Compound & Space group & Case & Method & Volume [Å³/atom] & experiment \\
\hline
NiAuSn & I4/mmm, no. 139 & [100] axis strained uniaxially by +0.75% & r2SCAN+rVV10 & 17.0 & - \\
NbNiSn & F-43m, no. 216 & - & TPSS & 17.7 & - \\
zinc-blende MgSe & F-43m, no. 216 & ε$_{biax}$ = -0.75% in the (110) plane & PET-MAD-S 1.6 (machine-learned potential) & 26.2 & - \\
CdZn$_{2}$TeIBr$_{3}$ & C222$_{1}$, no. 20 & - & r2SCAN & 33.7 & - \\
BaCu$_{2}$GaS$_{4}$ & I-42m, no. 121 & - & PBEsol & 20.3 & - \\
CeEuV2O8 & I-4m2 & - & r2SCAN & 14.3 & - \\
BaAgO$_{2}$ & Cmmm, no. 65 & - & r2SCAN & 17.7 & - \\
BiO$_{2}$ & C2/c, no. 15 & ε$_{biax}$ = -1.5% in the (100) plane & HSE06 & 14.1 & unstrained BiO2 (C2/c): volume 13.98 Å³/atom (diffraction) \\